Laboratory data

In the laboratory, ZrIN (Pmmn, Z = 2) shows a conventional cell volume of 144.5 Å³.

According to lab measurements, NbRh (Pmma, 4 atoms per cell, diffraction) has a conventional cell volume of 61 Å³.

In the laboratory, Fe3O4 (magnetite, Fd-3m, 56 atoms per cell, stoichiometric composition) shows a conventional cell volume of 592.1 Å³.

According to lab measurements, Sc2O3 (body-centred cubic, Ia-3, Z = 16) has a conventional cell volume of 944.1 Å³.

According to lab measurements, Mg2Si (cubic, Fm-3m, Z = 4) has a conventional cell volume of 254.6 Å³.

According to lab measurements, Lu2MgS4 (Fd-3m, 56 atoms per cell, diffraction) has a conventional cell volume of 1313 Å³.

According to lab measurements, ScRh (Pm-3m, Z = 1, experimental lattice constant quoted from earlier work) has a conventional cell volume of 32.95 Å³.

In the laboratory, C (P63/mmc, 4 atoms per cell, diffraction) shows a conventional cell volume of 22.66 Å³.

According to lab measurements, PbWO4 (I41/a, Z = 4, 1 K, diffraction) has a conventional cell volume of 356.9 Å³.

In the laboratory, CH3GeNO (Pnma, Z = 4, single crystal, 178 K, single-crystal X-ray diffraction) shows a conventional cell volume of 372.4 Å³.

According to lab measurements, Sr10(CrO4)6Cl2 (apatite, P63, Z = 1) has a conventional cell volume of 650.6 Å³.

In the laboratory, KCoF3 (cubic, Pm-3m, Z = 1, single crystal, 195 K, X-ray Bond technique) shows a conventional cell volume of 67.11 Å³.

According to lab measurements, BaAl2O4 (P63, 56 atoms per cell, diffraction) has a conventional cell volume of 837.2 Å³.

In the laboratory, KLi3PbO4 (P-1, Z = 2, diffraction) shows a conventional cell volume of 222.1 Å³.

In the laboratory, Fe (bcc, Im-3m, 2 atoms per cell, 298 K) shows a conventional cell volume of 23.39 Å³.

According to lab measurements, Li2SrSiS4 (tetragonal, I-42m, 16 atoms per cell) has a conventional cell volume of 321.8 Å³.